First-principles data

| Formula | Space group | experimental value | Method | Result |
|---|---|---|---|---|
| VNi₁₄Rh | Amm2 | - | DFT (r2SCAN) | magnetisation 0.57 T; spin polarisation at Fermi level -67 % |
| Mn₂CoGaC | P4/mmm | - | DFT (r2SCAN) | magnetisation 1.47 T; spin polarisation at Fermi level -27 % |
| K₃TiF₈ | Cmcm | - | DFT (r2SCAN) | magnetisation 0.057 T |
| Al2SbO6 | P42/mnm | - | DFT (r2SCAN) | magnetisation 0.12 T; spin polarisation at Fermi level -78 % |
| C₁₄H₂₆CuO₂₀S₂ | P1̄ | - | r2SCAN+rVV10 | magnetisation 0.020 T |
| Nb₂Ni₃Si | P6₃/mmc | - | DFT (r2SCAN) | magnetisation 0.46 T; spin polarisation at Fermi level 16 % |
| AlCr₄Te₈ | F4̄3m | - | r2SCAN+rVV10 | magnetisation 0.37 T; spin polarisation at Fermi level 65 % |
| GaRh5S8 | F-43m | - | DFT (r2SCAN) | magnetisation 0.096 T; spin polarisation at Fermi level -99 % |
| K₄NaNp₃O₈ | R3̄m | - | r2SCAN+U | magnetisation 0.43 T; spin polarisation at Fermi level 100 % |
| MgNiRhO₄ | Imma | - | r2SCAN+U | magnetisation 0.16 T; spin polarisation at Fermi level 100 % |
| Mn₃Co | I4/mmm | - | DFT (r2SCAN) | magnetisation 1.10 T; spin polarisation at Fermi level 59 % |
| BaMg2NiGa | P4/mmm | - | DFT (r2SCAN) | magnetisation 0.088 T; spin polarisation at Fermi level 5 % |
| AgCrIO₆ | P3̄1c | - | DFT (r2SCAN) | magnetisation 0.21 T; spin polarisation at Fermi level 100 % |
| Ba₄YNb₃O₁₂ | Im3̄m | - | DFT (r2SCAN) | magnetisation 0.069 T; spin polarisation at Fermi level 59 % |
| La₆MgGe₂ | Immm | - | DFT (r2SCAN) | magnetisation 0.038 T; spin polarisation at Fermi level 2 % |
| LuMn₂ | Cmcm | - | DFT (r2SCAN) | magnetisation 0.009 T; spin polarisation at Fermi level 28 % |
| RbK₂PuF₆ | P2₁/c | - | DFT (r2SCAN) | magnetisation 0.28 T |
| Cs₃Y₃NpSe₈ | R3̄m | - | r2SCAN+rVV10 | magnetisation 0.069 T |
| Na₃PaPu₃Se₈ | R3̄m | - | r2SCAN+rVV10 | magnetisation 0.44 T |
| Rb₂BaHgF₈ | P2/m | - | DFT (r2SCAN) | magnetisation 0.10 T |
| K₃Yb(PO₄)₂ | C2/m | K3Yb(PO4)2 (P21/m): saturation moment per atom = 0.1304 μB (powder, in a saturating field, 1.8 K, saturation of M(H) at 5-7 T) | DFT (r2SCAN) | magnetisation 0.056 T |
| Sr3Ga2 | P4/mbm | - | DFT (r2SCAN) | magnetisation 0.027 T; spin polarisation at Fermi level 23 % |
| Eu₃Ge₂As₄ | P2₁/c | - | r2SCAN+rVV10 | magnetisation 1.07 T; spin polarisation at Fermi level 76 % |
| Cs3Ag2InF9 | P-3m1 | - | DFT (r2SCAN) | magnetisation 0.043 T; spin polarisation at Fermi level -100 % |
| KCeSeS | R3m | - | r2SCAN+rVV10 | magnetisation 0.097 T |
| MnAu₇ | Fm3̄m | - | DFT (r2SCAN) | magnetisation 0.00 T; size of the spin polarisation at Fermi level 0.00 % |
| Ag₆NiF₈ | R3̄ | - | r2SCAN+U | magnetisation 0.11 T |
| Cs₂AmBr₅ | Pnma | - | r2SCAN+rVV10 | magnetisation 0.22 T |
| Sc₅Ni | C2/m | - | DFT (r2SCAN) | magnetisation 0.088 T; spin polarisation at Fermi level 30 % |
| Na₂LiHgF₆ | P1 | - | DFT (r2SCAN) | magnetisation 0.089 T |
| RbPuV₂O₈ | C2/m | - | DFT (r2SCAN) | magnetisation 0.16 T |
| NaCuCdF₆ | P3̄1c | - | DFT (r2SCAN) | magnetisation 0.20 T |